Calculated properties

Zr4W4Re5 in C2/m, compare: mixture | BEEF-vdW against the same mixture relaxed again | reaction energy for formation from competing phases with the BEEF-vdW functional: 33 meV per atom
BaIr2Zn3 in Cmcm | r²SCAN | ρ × λ (worst axis): 50.3 ×10⁻¹⁶ Ω m²
intermetallic Nb4Co5Bi5 in I-4, temperature: 300 K | r²SCAN | κL: 7.4 W m-1 K-1 | isotopically pure κph: 7.4 W m-1 K-1 | lattice thermal conductivity at a grain size of 100 nm: 3.8 W m-1 K-1 | thermal diffusivity of the lattice: 3.7 mm²/s | isochoric heat capacity per unit volume: 2.01 MJ/(m³ K) | anharmonic phonon line width in % of frequency (heat-capacity-weighted average): 0.62
Ba2PdCrO6 (barium palladium chromium oxide) in P-3m1 | r²SCAN shifted to the HSE06 gap | calculated offset of the absorption onset above the band gap: 0.43 eV | direct optical absorption onset E_onset at 10 μm⁻¹: 3.49 eV | linear absorption coefficient (direct transitions, 589 nm): 0.00 per μm | ideal solar cell efficiency for a 0.5 μm thick absorber with direct absorption only: 7.4 %
intermetallic CoRuPd4Al6 in I4/mmm | HSE | formation energy per atom: -0.93 eV/atom
Sc2MgGeO6 in P-3m1, +1.6% equibiaxial strain in (0001), other strain components zero | rigid-ion Morse (force field) | strain energy Es: 8.286 meV per atom | mean in-plane stress (negative in compression): 6.481 GPa
Co8AlO16P3F4 in P1 | r²SCAN+U | B0: 132 GPa
Gd2Ti2O7 (gadolinium titanium oxide) in Fd-3m | HSE06, on the structure from r²SCAN | ion-clamped dielectric constant from the HSE06 hybrid functional: 4.99
CaCsAsS4 in P21/m | r²SCAN+rVV10 | calculated band gap: 2.35 eV
GdMoO4Br in P-1 | r²SCAN | E_hull: 0.0 meV per atom | cohesive energy (E_coh): 5.81 eV/atom | mass density: 5.21 g/cm^3
Li12Mg3Si4 (lithium magnesium silicide) in I-43d, start: r²SCAN | G0W0@r²SCAN | hot-electron lifetime at 2 eV (G0W0): 7.1 fs | G0W0 electron inelastic scattering length at 2 eV: 2.4 nm | inelastic lifetime τ of 2 eV holes in the G0W0 approximation: 10.0 fs | hole λ_inel (2 eV, G₀W₀): 2.4 nm | G0W0 electron inelastic scattering length at 5 eV: 0.7 nm
ordered Mg0.5Cd0.5CoF4 in Cmmm | r²SCAN+U | volume: 12.3 Å3/atom
NbWMo in I4mm | r²SCAN | second-order elastic constant C11: 452 GPa | second-order elastic constant C12: 156 GPa | second-order elastic constant C13: 159 GPa | second-order elastic constant C33: 432 GPa | second-order elastic constant C44: 97.8 GPa | second-order elastic constant C66: 94.2 GPa
HfSn2O6 in Pnnm, temperature: 300, grain: 20 | r²SCAN | phonon thermal conductivity along the c axis at room temperature from r2SCAN Boltzmann transport calculations: 39.55 W m-1 K-1
K2Ti2Se5 (potassium titanium selenide) in C2/c | r²SCAN + spin-orbit coupling | spin splitting of the valence band: 0.00 meV | valence-band spin-splitting constant: 0.00 eV Å | conduction band spin-splitting energy: 0.00 meV | conduction-band spin-splitting coefficient α: 0.00 eV Å
Bi2Ti4O11 (bismuth titanium oxide) in C2/m | r²SCAN | E_hull: 0.0 meV per atom | cohesive energy (E_coh): 5.96 eV/atom | mass density: 6.29 g/cm^3 | formation energy E_f calculated with spin–orbit coupling (SOC): -2.695 eV/atom; vs expt.: Bi2Ti4O11 (C2/c): density 6.1 g/cm³ (single crystal, pycnometric)
Pr2CuO4 in Cmce | r²SCAN+U (remark: 4f levels left out) | E_hull: 24 meV per atom | mass density: 7.27 g/cm^3 | μ_net without 4f moments: 0.00 μB per formula unit
Ti2VO6 (titanium vanadium oxide) in P42/mnm, point defect v_O^0 (site 1 of 2), 36 atoms/cell | HSE (remark: doubtful) | calculated max. energy gap near EF: 0.923 eV
intermetallic ZnIn5Ga4 in C2/m | r²SCAN | density of states at the Fermi level: 0.38 per eV per atom
Tm3Fe2Ge3 (thulium iron germanide) in Cmcm | r²SCAN | mass density: 9.22 g/cm^3
film of calcium hydroxide (0001) on aluminum (111) | r²SCAN+rVV10 (remark: this method missed its lab check) | bulk static dielectric constant of the film material along the film normal: 4.34 | optical permittivity ε_opt of the film material (bulk crystal, along the film normal): 2.49
zinc-blende ZnSe in F-43m | r²SCAN+D3(BJ) | electron band mass: 0.13 m_0; vs expt.: electron mass 0.17 m_e
junction between In0.0625Al0.125Ga0.8125N and AlGaN (Al fraction 0.375) on GaN(10−10) | HSE06 + spin-orbit coupling (remark: this method failed a lab check: barrier for holes) | hole barrier from In0.0625Al0.125Ga0.8125N into Al0.375Ga0.625N: 0.235 eV
TiFeGdPbO6 in Pc, (010) surface plane | r²SCAN | specific surface energy: 0.85 J/m^2
alpha-SnO in P4/nmm, (102) surface, ending in SnO over SnO | r²SCAN+rVV10 | average surface stress (fxx + fyy)/2 (positive in tension): 0.2 N/m
Ce5Th3N8 (cerium thorium nitride) in R-3m | r²SCAN | average Bader volume of Ce: 18.8 Å³ | average Bader volume of Th: 19.6 Å³ | average Bader volume of N: 14.8 Å³
La2RhPd in P21/m | r²SCAN | ρ × λ (worst axis): 19.0 ×10⁻¹⁶ Ω m²
intermetallic Yb2Ga in Pnma | r²SCAN | absorptive part ε2 of the interband dielectric function averaged from 800 to 2500 nm: 30
Ba2CaPt7B2 (barium calcium platinum boride) in R-3m, (10-11) surface plane, terminated by a half layer of Pt, with Ca beneath and, on the other side, terminated by a half layer of Pt, with Ba beneath | r²SCAN | averaged surface energy E_surf: 1.27 J/m^2 | average of the principal surface stresses (mean of both faces, tension positive): 2.3 N/m
AuInP2 (gold indium phosphide) in C2/m | r²SCAN | CIELAB lightness L*: 77 | color coordinate a*: 0.00 | CIELAB b*: 6 | C* (CIELAB color): 6
Co2VSn in Fm-3m | r²SCAN | net magnetic moment μ: 0.75 Bohr magnetons per atom; vs expt.: saturation moment per atom 0.302 μB (L2_1 Heusler)
Mn3AsPo2 in I4/mmm | r²SCAN+rVV10 | net magnetic moment μ: 0.00 Bohr magnetons per atom